Calculated properties

Calculations on Ta3WCo2 in Fmm2 (+1.5% biaxial strain in (001), no Poisson relaxation) with EAM (force field) yield a lowest optical phonon at the zone centre (negative if imaginary) of 80.28 cm⁻¹.

Calculations on thortveitite-type Mn2P2O7 with r²SCAN+SOC yield a magnetic anisotropy constant of 0.14 MJ/m³ and a magnetic anisotropy energy of 0.056 meV per magnetic atom.

With r²SCAN+U, we obtain for Mg2VWO6 in P1 a shear modulus of 96.2 GPa, a Young's modulus of 247 GPa, a Poisson ratio of 0.28, a density of 5.99 g/cm³, a hydrostatic bulk modulus of 189 GPa and a universal anisotropy index of 0.07.

With r²SCAN+rVV10, we obtain for ThSe3 in P21/m (evaluated at temperature T = 300 K) a lattice thermal conductivity within one 100 nm grain (a) of 2.3 W/(m K), a lattice thermal conductivity within one 100 nm grain (b) of 3.1 W/(m K) and a lattice thermal conductivity within one 100 nm grain (c) of 0.42 W/(m K).

Calculations on SmMn2Ge2 in I4/mmm with r²SCAN yield a shear modulus of 54.6 GPa, a Young's modulus of 135 GPa, a Poisson ratio of 0.23, a density of 7.25 g/cm³, a hydrostatic bulk modulus of 84.3 GPa and a universal anisotropy index of 0.00.

Calculations on C20H32CoN10O8 in P-1 with r²SCAN+rVV10 yield a magnetisation of 0.055 T.

Calculations on Ba2Mn2TiSi2O9(PO4) in P-1 with r²SCAN+U yield a field gradient Vzz (Ti) of 6.03 ×10²¹ V/m², a field gradient's asymmetry (Ti) of 0.29, a quadrupole coupling size (Ti) of 36.0 MHz, a highest NQR line (Ti) of 7.65 MHz, a field gradient Vzz (P) of -1.00 ×10²¹ V/m² and a field gradient's asymmetry (P) of 0.37.

With r²SCAN+rVV10, we obtain for MnIn2SeS3 in P1 an elastic constant (C24) of -2.5 GPa, an elastic constant (C25) of -0.4 GPa, an elastic constant (C26) of 1.8 GPa, an elastic constant (C34) of -2.5 GPa, an elastic constant (C35) of -2.6 GPa and an elastic constant (C36) of 0.9 GPa.

Calculations on YbRuO3 in Pnma with SevenNet-0 (machine-learned potential) yield a formation energy of -2.04 eV/atom.

Calculations on C4H8N2O in P21/c with r²SCAN+rVV10 yield a shear modulus of 7.4 GPa, a Young's modulus of 19.3 GPa, a Poisson ratio of 0.30, a density of 1.44 g/cm³, a hydrostatic bulk modulus of 14.9 GPa and a universal anisotropy index of 3.4.

When K2GeF6 (P-3m1) is measured, the highest zone-centre phonon is 630 cm⁻¹ (powder, Raman). With r²SCAN, we obtain for hexagonal K2GeF6 in P63mc (remark: without LO-TO splitting) a highest zone-center phonon of 639 cm-1.

Calculations on arsenic dissolved at low concentration in LaMnSi2 in Cmcm with r²SCAN (remark: it replaces Si) yield a heat of solution at saturation of 1.22 eV and a change of volume of 3.9 Å³ per solute atom.

In the lab, PbV2O6 (Pnma) shows a band gap of 2.6 eV. Calculations on PbV2O6 in P-31m with rSCAN yield a calculated band gap of 0.49 eV.

With r²SCAN, we obtain for FeCo2SnN in P4/mmm a formation energy of 0.08 eV/atom.

Calculations on C2/m ZnV2O6(001) on Pnma Ca3AsN(100) with r²SCAN+rVV10 yield a work of separation of 1.30 J/m² and a shortest distance across of 2.27 Å.

Calculations on Sr5Se3STe in Cm with GGA-PBEsol yield a mean electronic relative permittivity of 5.479 and a long-wavelength refractive index (mean over directions) of 2.341.